{"compound": "K3Y(BO3)2", "space_group": "Pnnm", "method": "r2SCAN meta-GGA", "√⟨u_a²⟩ of B at 298 K [angstrom]": 0.103, "b-axis RMS displacement of B at 298 K [angstrom]": 0.086, "root mean square atomic displacement (B, ∥ c, 298 K) [angstrom]": 0.079, "√⟨u_a²⟩ of O at 298 K [angstrom]": 0.160, "b-axis RMS displacement of O at 298 K [angstrom]": 0.104, "root mean square atomic displacement (O, ∥ c, 298 K) [angstrom]": 0.091}
{"compound": "ytterbium orthotantalate", "space_group": "#15", "method": "r2SCAN meta-GGA", "modulus of elasticity in shear [GPa]": 78.7, "Young's modulus E [GPa]": 204, "Poisson ratio": 0.30, "crystallographic density Dx [g/cm³]": 9.74, "incompressibility K [GPa]": 166, "A^U": 0.38}
{"compound": "Cu₂NiSiO₄", "space_group": "#10", "system": "+1.6% uniaxial strain along [001], other dimensions held", "method": "HLE17", "largest local spin magnetic moment μ_spin [μB]": 1.549}
{"compound": "Mg₂Rh₁₂As₇", "space_group": "#174", "method": "r2SCAN meta-GGA", "Rh 4d PDOS at EF (states/eV/Rh atom)": 0.62, "As 4s PDOS at EF (states/eV/As atom)": 0.048, "As 4p PDOS at EF (states/eV/As atom)": 0.21}
{"compound": "silver tetrabromoaluminate", "space_group": "#112", "method": "r2SCAN+rVV10", "energy above the convex hull [meV atom⁻¹]": 0.0, "atomisation energy per atom [eV per atom]": 3.12, "crystallographic density Dx [g/cm³]": 3.96}
{"compound": "C8H12B2N4O5", "space_group": "P21212", "method": "r2SCAN+rVV10", "cell volume per atom [Å^3/atom]": 8.8, "expt.": "volume = 9.44 Å³/atom (120 K, diffraction)"}
{"compound": "LaTeO4F", "space_group": "C2/m", "method": "r2SCAN+D3(BJ)-ATM", "cell volume per atom [Å^3/atom]": 18.4}
{"compound": "SrLaAgS₃", "space_group": "#12", "method": "r2SCAN+rVV10", "energy above the convex hull [meV atom⁻¹]": 49, "atomisation energy per atom [eV per atom]": 4.98, "crystallographic density Dx [g/cm³]": 4.81}
{"compound": "K2ThTeO6", "space_group": "Fm-3m", "method": "r2SCAN meta-GGA", "mean on-site force constant Φii of K [N/m]": 44, "mean on-site force constant Φii of Th [N/m]": 346, "mean on-site force constant Φii of Te [N/m]": 710, "mean on-site force constant Φii of O [N/m]": 186}
{"compound": "LaIn₀.₇₅Sc₀.₂₅O₃", "space_group": "#62", "system": "configurationally random alloy", "method": "r2SCAN meta-GGA", "cell volume per atom [Å^3/atom]": 13.9}
{"compound": "Ca2CrN3", "space_group": "P-1", "method": "r2SCAN + SOC", "r2SCAN band gap with spin-orbit coupling [eV]": 1.01}
{"compound": "disilicon dinitride oxide", "space_group": "#36", "system": "migration of the Ta interstitial, orthorhombic, doubly positive, unpaired electrons: 3", "method": "r2SCAN meta-GGA", "energy barrier for migration along [0 0 1] [eV]": 1.04, "upper limit of the migration energy within the (1 0 0) plane [eV]": 3.92}